| Compound | Space group | Case | Theory | Result | expt. |
|---|---|---|---|---|---|
| Cs2Hf2TaF15 | P4/m, tetragonal | - | r²SCAN | high-frequency dielectric constant 1.81; lowest zone-centre optical mode frequency -21 1/cm; maximum zone-center phonon frequency with LO-TO splitting 705 1/cm | - |
| cooperite (PtS) | - | -1.5% equibiaxial strain in (001) | r²SCAN | cell volume per atom 18 Å^3/atom | unstrained PtS (P42/mmc): volume 18.36 Å³/atom (diffraction) |
| LiUTe2 | R-3m, rhombohedral | - | HSE | magnetic moment per atom 0.8 μB/atom | - |
| Zr4C3N | Pm-3m, cubic | - | GGA-PBEsol | calculated density 6.883 g/cm^3; nearest-neighbor distance averaged over all atoms 2.322 Å; cell parameter a 4.643 Å; mean bond length at the C site for 6-fold coordination 2.322 Å; mean bond length at the N site for 6-fold coordination 2.322 Å | - |